MACE-MPA-0 (machine-learned potential) run on Pb3Hg2S5 in C2/m finished: lowest optical phonon frequency at Γ (imaginary shown as negative) = -102.0 1/cm
WC run on hexagonal Li-Ga-Al compound LiGaAl in P6₃/mmc, hexagonal finished: electronic DOS in a window of about ±0.2 eV centered on the Fermi energy = 0.309 states/eV per atom
DFT (PBEsol) run on cubic Laves phase LaRu₂ finished: electronic DOS in a window of about ±0.2 eV centered on the Fermi energy = 1.362 states/eV per atom, elastic modulus C11 = 157.4 GPa, elastic modulus C12 = 164.3 GPa, elastic modulus C44 = 11.58 GPa
HSE06 hybrid DFT run on cubic K₄NbSe₄F in P4̄3m, cubic finished: calculated energy band gap = 3.04 eV
DFT (PBEsol) run on wurtzite silicon carbide finished: calculated energy band gap = 2.12 eV [measured: band gap = 3.2 eV (2H)]
optB86b-vdW run on orthorhombic boron thiophosphate (BPS₄) in I222, orthorhombic finished: magnetic moment per atom = 0.00 μB per atom
r2SCAN meta-GGA run on Li8SnO6 in R-3 finished: volume per atom = 8.7 Å^3/atom [measured: volume = 8.77 Å³/atom (diffraction)]
r²SCAN+rVV10 run on monoclinic rubidium tribromide (RbBr₃) in P2₁/c, monoclinic finished: theoretical density = 3.86 g/cc, E_compound − E_competing phases = 23 meV/atom, cohesive energy of the solid = 2.36 eV per atom
r2SCAN meta-GGA run on monoclinic Zr-Fe compound Zr₃Fe in C2/m, monoclinic finished: site magnetic moment (max.) = 1.71 Bohr magnetons, μ_0M_s = 0.00 T, magnitude of the spin polarization at the Fermi level = 0.0 %, energy by which FM order is favored over the best competing order = -18 meV per magnetic atom
r2SCAN meta-GGA run on orthorhombic Rb₂PdO₂ (rubidium palladium oxide) in Immm, orthorhombic finished: maximum zone-center phonon frequency without the nonanalytic correction = 514 1/cm, strongest IR peak wavenumber = 429 1/cm, ratio of strongest-line to total infrared intensity (I_max/I_tot) = 68 %, IR intensity of the strongest mode = 1366 km/mol per formula unit, ΣI_IR/V (all modes) = 21.22 km/mol per Å³
PBE+D3(BJ) run on CdZnAsI in P3m1 (remark: doubtful: the gap is so narrow that the bands may be inverted) finished: hole effective mass m_h* harmonically averaged over directions = 0.090 m0
DFT (PBEsol) run on V in Im-3m finished: volume per atom = 13.0 Å^3/atom [measured: volume = 13.73 Å³/atom (diffraction)]
DFT (PBEsol) run on WSSe, 2D form, +2% in-plane biaxial strain (remark: without LO-TO splitting) finished: highest Γ-point phonon frequency = 411 1/cm
DFT (PBEsol) run on cubic Ta-Ga compound TaGa₃ in Pm3̄m, cubic finished: volume per atom = 15.7 Å^3/atom [measured: TaGa3 (I4/mmm): volume = 16.05 Å³/atom (diffraction)]
r²SCAN+rVV10 run on tetragonal zinc indium selenide (ZnIn₂Se₄) in I4̄, tetragonal finished: theoretical density = 5.41 g/cc, E_compound − E_competing phases = -19 meV/atom, cohesive energy of the solid = 3.28 eV per atom [measured: density = 5.44 g/cm³ (defect chalcopyrite)]
HSEsol run on cubic beryllium telluride (BeTe) in F4̄3m, cubic, under an applied pressure of 1 GPa finished: calculated E_g^dir = 4.459 eV [measured: BeTe (F-43m) at ambient pressure: smallest direct gap = 4.1 eV (298 K)]
r2SCAN meta-GGA run on monoclinic P₅S in Pm, monoclinic finished: theoretical density = 2.24 g/cc, cohesive energy of the solid = 3.28 eV per atom
r2SCAN meta-GGA run on cubic AgS₂ (silver sulfide) in Pa3̄, cubic finished: spectral width of the transparent region above the lowest plasmon frequency = 0.68 eV, hyperbolic window width ΔE = 0.00 eV, CIELAB chroma C*_ab = 34, CIELAB L* = 33, a* (CIE 1976 L*a*b*) = 30, yellowness (b*) = -15
PBE+D3(BJ) run on hexagonal TaWS₂Se₂ in P6̄m2, hexagonal finished: cell parameter a = 3.282 angstrom, c-axis lattice parameter = 12.40 angstrom
r²SCAN, from the Fermi surface run on orthorhombic Ba₄AlSi₃ (barium aluminum silicide) in Amm2, orthorhombic finished: average plasma frequency = 1.53 eV
r²SCAN+rVV10 run on monoclinic CsBi₂BS₅ in P2₁/m, monoclinic finished: volume per atom = 26.0 Å^3/atom
r²SCAN, for the best-conducting or the mean polarisation run on cubic Li-Pd-Ga compound LiPdGa in F4̄3m, cubic finished: first plasmon energy E_p (best-conducting or mean polarisation) = 8.03 eV
PET-MAD run on monoclinic Cs₄Cu₂PdS₆ (cesium copper palladium sulfide) in C2/m, monoclinic, temperature: 800 finished: difference between the highest and lowest coefficients of linear thermal expansion along the lattice axes over 300–800 K, from molecular dynamics with a universal machine-learning interatomic potential = 55.5 ×10⁻⁶ K⁻¹
DFT-LDA run on LaZn3 in Pm-3m finished: electronic DOS in a window of about ±0.2 eV centered on the Fermi energy = 0.942 states/eV per atom